NiTaO3 in P-1 | r²SCAN+U | net magnetization 0.0 μB per atom
FeIr6Al in P4/mmm, 120° spin spiral | vdW-DF-cx (remark: doubtful) | net magnetization 0.0 μB per atom
BaCa2O3 in P3 | r²SCAN | net magnetization 0.0 μB per atom
BaSrBiInO6 in P21 | r²SCAN | net magnetization 0.0 μB per atom
Mg35Mn4GeO40 in C2/m | r²SCAN+U | net magnetization 0.0 μB per atom
Co3Mn3S8 in R-3m | r²SCAN | net magnetization 0.3 μB per atom
ZnNiTe3O8 in C2 | r²SCAN+rVV10 | net magnetization 0.0 μB per atom
zinc-blende manganous sulfide | r²SCAN+rVV10 (remark: in its own antiferromagnetic order) | net magnetization 0.0 μB per atom
SrZr3N3S2F in Amm2 | r²SCAN | net magnetization 0.0 μB per atom
Nb6Cr5Fe in Immm | r²SCAN | net magnetization 0.2 μB per atom
Fe2PdAl2B2 in Cmmm | r²SCAN | net magnetization 0.4 μB per atom
Na2MoBr6 in R-3 | TM | net magnetization 0.2 μB per atom
Na2LiTaNb2O6 in Cmcm | r²SCAN | net magnetization 0.0 μB per atom
RbCrS2O8 in P-3, +3.6% shear, axes [0001] and [1-100] | Hartree-Fock | net magnetization 0.2 μB per atom; vs measured: unstrained RbCrS2O8 (P-3): saturation moment per atom 0.25 μB (powder, 1.8 K, magnetisation against field)
LaVI5O16 in P21/c | RPBE | net magnetization 0.0 μB per atom
AlCrSe3 in P21/m | r²SCAN+rVV10 | net magnetization 0.0 μB per atom
SrCo(AsO4)(OH) in P212121 | r²SCAN+U | net magnetization 0.0 μB per atom
EuMgAl3 in F222 | vdW-DF-cx+U+SOC | net magnetization 1.4 μB per atom
Mn3Ge in Pm-3m, +3% shear strain between [001] and [110] | GGA-PBEsol | net magnetization 1.3 μB per atom; vs measured: unstrained Mn3Ge (D0_22, I4/mmm): saturation moment per atom 0.23 μB (298 K, composition Mn3.4Ge)
Ti12Ta6Sn5C12Sb4 in P-62m | r²SCAN | net magnetization 0.0 μB per atom
CrFeIrPt in Pmm2, 1/1 superlattice | WC (remark: not the ground state) | net magnetization 1.3 μB per atom
NaSrPu2Te4 in P2/m | r²SCAN+rVV10 | net magnetization 1.4 μB per atom
MgTi3S6 in P-3m1 | r²SCAN+rVV10 | net magnetization 0.2 μB per atom
HoOH in F-43m | r²SCAN | net magnetization 1.3 μB per atom